Na2SrTa2O7 (space group No. 139)
functional: DFT (r2SCAN)
density: 6.31 g/cm³
energy above competing phases: 16 meV/atom
cohesive energy: 6.27 eV/atom

LiBBr4 (space group Cmcm)
functional: DFT (r2SCAN)
remark: without LO-TO splitting
top optical phonon: 652 cm⁻¹

TlSmS2 (space group R-3m)
functional: DD-RSH-CAM
remark: 4f levels left out
theoretical band gap: 2.43 eV

SrTiO3 (space group No. 99)
functional: DFT (PBE)
density: 4.946 g/cm³
mean distance to the nearest neighbour: 2.078 Å
lattice constant a: 3.932 Å
lattice constant c: 3.983 Å
mean distance from the Sr site to its 4 nearest neighbours: 2.718 Å
measured: SrTiO3 (Pm-3m): density 5.13 g/cm³ (specific gravity)

Ti2CN (space group No. 166)
functional: DFT (r2SCAN)
phonon-limited resistivity at 300 K along the best direction in r2SCAN: 12.73 μΩ cm
ratio of the highest to the lowest resistivity by direction in r2SCAN: 1.06
phonon-limited resistivity at 77 K by Ziman's formula: 0.59 μΩ cm
rise of the phonon-limited resistivity with temperature at 300 K in r2SCAN: 0.50 % per K
Drude lifetime of the electrons at 300 K in r2SCAN: 9.4 fs
plasma energy in r2SCAN: 6.33 eV

Cs2TlF5 (space group No. 12)
functional: G0W0 from r2SCAN (with r2SCAN's spin-orbit coupling added)
theoretical least direct gap by G0W0 with spin-orbit coupling: 6.81 eV
theoretical excess of the least direct gap over the band gap by G0W0 with spin-orbit coupling: 0.00 eV

BaAgSF (space group No. 129)
functional: DFT (PBEsol)
density: 6.109 g/cm³
mean distance to the nearest neighbour: 2.622 Å
lattice constant a: 4.191 Å
lattice constant c: 9.168 Å
mean distance from the Ag site to its 4 nearest neighbours: 2.639 Å

Ga2AlN3 (space group No. 156)
functional: SevenNet-0 (machine-learned potential)
shear modulus (Hill average): 92.06 GPa
Young's modulus (Hill average): 237.4 GPa
elastic constant C11: 344.7 GPa
elastic constant C12: 127.5 GPa
elastic constant C13: 94.41 GPa
elastic constant C33: 367.2 GPa

antifluorite K2Te
functional: PBE+D3(BJ)
volume: 44.7 Å³ per atom
measured: volume 46.50 Å³/atom (diffraction)

Li2VCl6 (space group No. 162)
functional: DFT (r2SCAN)
volume: 19.9 Å³ per atom

KNa2CuO2 (space group I4mm)
functional: DFT-LDA
volume: 15.9 Å³ per atom

C15 CaPt2 (space group Fd-3m)
functional: revPBE
density of states within about 0.2 eV of the Fermi level: 0.698 states/eV per atom

Ag2CuIn (space group No. 119)
functional: DFT (PBEsol)
energy of formation: 0.01 eV per atom

Na2AuBi (space group Cmcm), temperature: 600, doping: 19
functional: scattering in proportion to the density of states in r2SCAN with spin-orbit coupling
Seebeck coefficient with 10¹⁹ electrons per cm³ at 600 K, with scattering in proportion to the density of states: -235 μV/K
Seebeck coefficient with 10¹⁹ holes per cm³ at 600 K, with scattering in proportion to the density of states: 173 μV/K

Sr2ScAlO5 (space group No. 46)
functional: DFT (r2SCAN)
bulk modulus: 121 GPa

RhO2 (space group P42/mnm)
functional: PET-OMAD-S (machine-learned potential)
lowest optical phonon at the zone centre (negative if imaginary): 108.3 cm⁻¹

Ni3Pd2Cl10 (space group No. 12)
functional: r2SCAN+U
theoretical band gap: 1.33 eV

rock-salt HfN (space group No. 225)
functional: DFT (r2SCAN)
density of states within about 0.2 eV of the Fermi level: 0.300 states/eV per atom
mean Fermi velocity: 11.06 10⁵ m/s
Drude plasma energy (mean over directions): 9.345 eV
resistivity times mean free path, ρλ (mean over directions): 6.581 10⁻¹⁶ Ω m²
measured: HfN (Fm-3m): plasma energy 8.09 eV (film, 295 K, Drude-Lorentz fit to published optical spectra)

half-Heusler LiAlSi, (110) in-plane biaxial strain of +1%
functional: DFT (PBEsol)
lowest optical phonon at the zone centre (negative if imaginary): 337.8 cm⁻¹

LiAg3O2 (space group No. 72)
functional: DFT (r2SCAN)
volume: 14.0 Å³ per atom
measured: volume 14.10 Å³/atom (diffraction)

Ba3Bi2TeO9 (space group No. 147)
functional: DFT (r2SCAN)
energy of formation: -2.07 eV per atom

ordered Ge0.25Si0.75 (space group No. 156), -0.5% [0001] uniaxial strain
functional: DFT (PBE)
mean electron mass: 0.29 electron masses

Sc5Cl8 (space group No. 12), nanosheet, 1L
functional: PBE+D3(BJ)
cleavage energy: 0.30 J/m²

TaWCu2 (space group No. 225)
functional: DFT (r2SCAN)
remark: without LO-TO splitting
top optical phonon: 179 cm⁻¹